The first ionization energy is 1251 kJ/mol for chlorine, 1521 kJ/mol for argon, 419 kJ/mol for potassium and 590 kJ/mol for calcium.